For magnesium, the first ionisation energy is 738 kJ/mol. The first ionisation energy of lanthanum is 538 kJ/mol. The element potassium has a first ionisation energy of 419 kJ/mol. The first ionisation energy of arsenic is 944 kJ/mol. For bismuth, the first ionisation energy is 703 kJ/mol. The element phosphorus has a first ionisation energy of 1012 kJ/mol. The first ionisation energy of cadmium is 868 kJ/mol. The first ionisation energy of gadolinium is 593 kJ/mol. Tables give the first ionisation energy of lithium as 520 kJ/mol. The first ionisation energy of strontium is 549 kJ/mol.